At the HSE06 level, Rb3AuCl2 (space group I4/mmm) shows a calculated minimum vertical band gap of 3.445 eV.
According to revPBE0, SnGeSiO₆ (space group P312) has a calculated minimum vertical band gap of 5.003 eV.
When unstrained Lu2O3 (cubic, Ia-3) is measured, the band gap is 5.8 eV. According to HSE06, Lu₂O₃ (lutetium oxide) (space group Cmcm) (-1% biaxial strain in the (010) plane) has a calculated minimum vertical band gap of 4.305 eV and an optical transition energy (median) of 10.98 eV.
According to HISS+SOC, TeI₃ (space group Cm) (on the lattice of TeBr3) has a calculated minimum vertical band gap of 1.431 eV.
At the PBEsol level, Li₃NbO₄ (lithium orthoniobate) (space group I4/mmm) (-1.5% biaxial strain in the (110) plane) shows a calculated minimum vertical band gap of 1.181 eV.
According to HSE06, SnZrF₆ (space group Fm3̄m) has a calculated minimum vertical band gap of 5.672 eV.
At the r2SCAN0 level, ScCuTe₂ (space group R3m) (remark: doubtful: the step to a band edge, which was taken from another method's bands, may not hold here) shows a calculated minimum vertical band gap of 2.248 eV.
At the r²SCAN level, Na₃BrI₂(001) (space group Immm) (13.3 Å film) shows a calculated minimum vertical band gap of 3.861 eV.
According to DD-r2SCANH, Hg₂InAlCl₄ (space group Cm) has a calculated minimum vertical band gap of 1.988 eV.
According to mTASK, NaGeNO (space group Pmmn) has a calculated minimum vertical band gap of 2.892 eV.
According to HSE06+D3, Hf₃Zr₂S₉Te (space group Cm) has a calculated minimum vertical band gap of 0.819 eV.
At the evGW@r2SCAN level, Cs₂KRbAu₂P₂ (space group Pm) (at 2 GPa) shows a calculated minimum vertical band gap of 1.836 eV.
At the r²SCAN level, AcAg₂BS₄ (space group I222) (-3.6% uniaxial strain along [100], other dimensions held) shows a calculated minimum vertical band gap of 0.902 eV.
According to HISS, In₅P₂As₂Sb (space group R3m) has a calculated minimum vertical band gap of 0.308 eV and a m_h* (harmonic average over directions) of 0.148 m_0.
At the ωB97X level, Ag₂SiS₃ (space group P2₁/c) (+3% uniaxial strain along [010], other dimensions held) shows a calculated minimum vertical band gap of 7.405 eV.
As measured, unstrained WSnO4 (β, cubic, P213) has a band gap of 2.6 eV. At the PBEsol level, WSnO₄ (space group Pnna) (+2.25% biaxial strain in the (100) plane, other dimensions held) (remark: doubtful: two programs disagree under PBEsol) shows a calculated minimum vertical band gap of 1.432 eV.
According to rSCAN, NaAg2AlBr6 (space group Fm-3m) has a calculated minimum vertical band gap of 1.259 eV.
According to HSE06, In₄AlP₃As₂ (space group Imm2) has a calculated minimum vertical band gap of 1.200 eV.
According to DD-RSH-CAM, C₆H₂F₄O₂ (space group P2₁/c) (at 3 GPa) has a calculated minimum vertical band gap of 6.462 eV.
At the HSE06 level, Sr₃GeH₂ (space group Cmcm) shows a calculated minimum vertical band gap of 0.773 eV.
At the DD-PBE0 level, Y₂Sc₃In₂N₇ (space group R3m) shows a calculated minimum vertical band gap of 2.036 eV.
At the rVV10 level, Hf₂TiSe₄S₂ (space group C2/m) (remark: doubtful: the gap is so narrow that the bands may be crossed or inverted) shows a calculated minimum vertical band gap of 0.112 eV.
At the revM11 level, Na₂CaHfTe₄ (space group P2/m) (at 8 GPa) shows a calculated minimum vertical band gap of 4.799 eV.
At the PBEsol+D3(BJ) level, C₆H₄F₄Br₂N₂ (space group P1̄) shows a calculated minimum vertical band gap of 3.136 eV.
According to HSE06, SnGeO₄ (space group I4₁md) has a calculated minimum vertical band gap of 3.084 eV.
At the HSE06 level, SrAg2Se2 (space group P-3m1) (on the lattice of SrAg2S2) shows a calculated minimum vertical band gap of 1.660 eV.
According to HSE06, Sr₂SiO₄ (strontium orthosilicate) (space group P2₁/m) has a calculated minimum vertical band gap of 6.235 eV.
In experiments on unstrained SiO2 (P42/mnm), the optical gap is 8.75 eV (single crystal, 290 K, optical absorption threshold). At the HSE06 level, SiO₂ (silica) (space group P6₃22) (+2.4% uniaxial strain along [0001]) shows a calculated minimum vertical band gap of 7.312 eV, a total energy per atom referenced to zero strain of 6.477 meV atom⁻¹ and a uniaxial stress (tension positive) of 5.506 GPa.
At the HSE06 level, Tl₂ZrBr₅I (space group I4mm) shows a calculated minimum vertical band gap of 3.377 eV.
According to r2SCAN+SOC, Na4SiCN4 (space group C2/m) has a calculated minimum vertical band gap of 1.558 eV.
At the HSE06+D3(BJ) level, C₁₀H₅ClO₃ (space group P1̄) (at 6 GPa) shows a calculated minimum vertical band gap of 3.793 eV.
According to HSE06, GaAl₂N₂P (space group P2₁) has a calculated minimum vertical band gap of 3.796 eV.